crystal	symmetry	theory	pressure coefficient of the highest-frequency mode [cm-1/GPa]	mode Grüneisen parameter of the highest-frequency phonon	minimum mode Grüneisen parameter γ_min (ω ≥ 50 cm-1)	bulk modulus [GPa]	experiment
TiV2C2	Immm	r²SCAN	3.3	0.99	0.52	207	-
thallium(III) fluoride	Pnma	r²SCAN	3.5	0.45	-1.2	65	-
TaP	I41md	r²SCAN	2.3	1.19	1.19	213	bulk modulus = 225 GPa (synchrotron XRD in a diamond anvil cell)
4H-SnS2	P63mc	r2SCAN+rVV10	4.0	0.28	0.1	25	SnS2 (P-3m1): bulk modulus = 27.9 GPa
SrZnOSe	P6_3mc	r²SCAN	6.5	0.67	0.1	62	-
BiRhS	P213	r²SCAN	3.1	1.19	0.7	119	-
GdPt2Si2	P4/nmm	r²SCAN	5.8	2.45	1.6	164	-
ZnIn2SnP4	I-42m	r²SCAN	6.2	1.23	-1.1	71	-
FeSn2(BO3)2	C2/m	r2SCAN+U+rVV10	4.9	0.13	-0.3	33	-
AlB2-type manganese diboride	P6/mmm	r²SCAN	4.5	0.96	0.66	188	bulk modulus = 169.9 GPa (powder, X-ray diffraction in a diamond anvil cell)
Cr2As	P4/nmm	r²SCAN	4.5	1.38	1.0	82	-